{"compound": "Rb3K4NaCl8", "space_group": "R-3m", "method": "r2SCAN+rVV10", "energy above hull [meV/atom]": 27, "cohesive energy [eV/atom]": 3.35, "density [g/cm³]": 2.40}
{"compound": "AlGaO3", "space_group": "C2/c", "system": "+1.6% biaxial strain in the (001) plane, other dimensions held", "method": "DFT-HSE06", "calculated smallest direct gap [eV]": 4.804, "measured": "AlGaO3 (alloy, R-3c): band gap = 6.45 eV (film, XPS energy-loss onset)"}
{"compound": "BaZnAs2O5", "space_group": "P3_221", "method": "DFT-r2SCAN", "magnetic moment [μB per atom]": 0.00}
{"compound": "PaRuZn2", "space_group": "P21/m", "method": "DFT-r2SCAN", "states at Fermi level with spin-orbit coupling [per eV per atom]": 0.43}
{"compound": "YB6 (yttrium hexaboride)", "space_group": "Pm-3m", "method": "DFT-r2SCAN", "density of states within about 0.4 eV of the Fermi level [states/eV per atom]": 0.115}
{"compound": "Mn3Au5", "space_group": "C2/m", "method": "DFT-r2SCAN", "shear modulus [GPa]": 31, "Young's modulus [GPa]": 85}
{"compound": "Cs2Pb2Po(CO3)F2", "space_group": "P-6m2", "method": "DFT-HSE06", "calculated band gap [eV]": 1.52}
{"compound": "As0.75Bi1.25S3", "space_group": "Pnma", "system": "substitutionally disordered alloy", "method": "r2SCAN+rVV10", "mean nearest neighbour distances (Bi–S) [Å]": 2.76, "mean nearest neighbour distances (As–S) [Å]": 2.54}